{"compound": "La2Ni4AuAs3", "space_group": "P-4m2", "method": "r²SCAN", "product of resistivity and electron mean free path along the least favourable axis [×10⁻¹⁶ Ω m²]": 55.7}
{"compound": "trigonal Se", "system": "(10-10) in-plane biaxial strain of -0.75%", "method": "HSE06+D3", "calculated Eg^dir [eV]": 2.480, "experiment": "unstrained Se (P3221): smallest direct gap 1.95 eV (at an unstated temperature)"}
{"compound": "Al(111) [Fm-3m]/ScNiSb(110) [F-43m] Schottky contact", "method": "r2SCAN+rVV10 with HSE06 band edges", "remark": "this method failed a lab check: a barrier's change between two metals on one substrate", "barrier height ΦBn [eV]": 0.258, "barrier height ΦBp [eV]": 0.102}
{"compound": "Ni3Pa2O8", "space_group": "C2/m", "method": "r2SCAN+U", "TN [K]": 12, "magnetic ordering temperature in the mean-field approximation [K]": 29, "Weiss temperature [K]": 17}
{"compound": "C6H10Cl2Cu2N2O2", "space_group": "C2/c", "method": "r2SCAN+rVV10", "electron occupation of the 2p subshell per nitrogen atom": 3.8, "centroid of the occupied N 2p PDOS (E_VBM = 0) [eV]": -5.64, "electron occupation of the 1s subshell per hydrogen atom": 0.6, "centroid of the occupied H 1s PDOS (E_VBM = 0) [eV]": -5.87, "electron occupation of the 3d subshell per copper atom": 9.6, "centroid of the occupied Cu 3d PDOS (E_VBM = 0) [eV]": -1.51}
{"compound": "Na2AcNpO6", "space_group": "P21/c", "method": "r²SCAN", "hole effective mass at 3° from the normal to the bc plane [m_e]": 3.1, "hole effective mass at 3° from the c axis [m_e]": 3.9, "hole mass along the b-axis [m_e]": 5.5}
{"compound": "La2Ni2Ag", "space_group": "Cmmm", "method": "r²SCAN", "remark": "metallic, and in good metals electrons carry most of the heat", "ratio of bulk modulus to shear modulus": 3.62, "speed of longitudinal sound waves [km s⁻¹]": 3.40, "vt [km s⁻¹]": 1.53, "Debye velocity [km s⁻¹]": 1.72, "TD [K]": 183, "minimum lattice thermal conductivity [W/(m·K)]": 0.46}
{"compound": "Tb3GaO6", "space_group": "Cmc21", "system": "T = 600 K", "method": "r²SCAN", "median mean free path (MFP) of heat-conducting phonons [nm]": 29, "median group speed of heat-conducting phonon modes [km s⁻¹]": 2.7, "τ_median of heat-conducting phonons [ps]": 8.7}